{"formula": "C34H26", "sg": "P-1", "xc": "r2SCAN+rVV10", "atomic volume [Å3/atom]": 10, "expt.": "volume = 10.47 Å³/atom (293 K, diffraction)"}